DFT results

Ca<sub>5</sub>V<sub>3</sub>O<sub>12</sub>F (space group P-1) by HSE => calculated band gap 5.5 eV
Bi<sub>4</sub>O<sub>7</sub> (space group P-1) by DFT-LDA => calculated band gap 1.1 eV; vs observed: band gap = 1.82 eV (powder, UV-vis diffuse reflectance)